DFT (r2SCAN) gives ordered NaBr0.5Cl0.5O3 (space group P2_1) a V/N of 14 A^3/atom. DFT (r2SCAN) predicts that Zn5Lu4Ge6 (space group Cmc2_1) has a V/N of 19 A^3/atom. Experiment gives it a volume of 19.25 Å³/atom (diffraction). DFT (r2SCAN) predicts that BaSi6ON8 (space group Imm2) has a V/N of 12 A^3/atom. hybrid DFT (HSE06) predicts that Ba5Nb2O11 (space group C2/c) has a V/N of 16 A^3/atom. SevenNet-0 (machine-learned potential) predicts that SnPbGe3Si3 (space group Pm) (-1.6% biaxial strain in the (001) plane) has a V/N of 26 A^3/atom. hybrid DFT (HSE06) predicts that ordered Zr0.5Ti0.5AgIn (space group P-4m2) has a V/N of 22 A^3/atom. sX-LDA gives TlBaSCl (space group R3m) a V/N of 32 A^3/atom. DFT (r2SCAN) predicts that ordered GaTe0.5Se0.5 (space group Ima2) (+1.5% biaxial strain parallel to (001)) has a V/N of 27 A^3/atom. DFT (r2SCAN) gives Rh4Mn (space group I4/m) a V/N of 14 A^3/atom. DFT (r2SCAN) predicts that TaAlC2 (space group I-42d) has a V/N of 13 A^3/atom. r2SCAN+rVV10 predicts that Cs2TeCl4I2 (space group I4/mmm) has a V/N of 36 A^3/atom. r2SCAN+U gives CuTa2P6O21 (space group P2_1/c) a V/N of 13 A^3/atom. DFT (r2SCAN) gives In4MgCuS8 (space group R3m) a V/N of 22 A^3/atom. r2SCAN+rVV10 gives GaCu2Ba2 (space group R-3m) a V/N of 30 A^3/atom. DFT (PBEsol) gives Na2SiMoN4 (space group I-4) (+1.5% biaxial strain parallel to (001)) a V/N of 14 A^3/atom. DFT (r2SCAN) gives InZnSbTe (space group P3m1) a V/N of 32 A^3/atom. DFT (r2SCAN) gives SnTi2O6 (space group P4_2/mnm) a V/N of 11 A^3/atom. hybrid DFT (HSE06) gives MgHgSe2 (space group P-4m2) (+1.2% biaxial strain in the (001) plane) a V/N of 28 A^3/atom. DFT (PBEsol) predicts that Ba2NiP (space group R3m) has a V/N of 31 A^3/atom. r2SCAN+rVV10 gives Hf4MnPd3 (space group P4/mmm) a V/N of 17 A^3/atom. r2SCAN+rVV10 predicts that BiPbAgSe3 (space group P2_1/m) has a V/N of 27 A^3/atom. DFT (r2SCAN) gives AlZn8Ca3 (space group R3m) a V/N of 18 A^3/atom. r2SCAN+rVV10 gives Bi4I (space group C2/m) a V/N of 37 A^3/atom. r2SCAN+rVV10 gives BaSrPd2As2 (space group P-3m1) a V/N of 25 A^3/atom.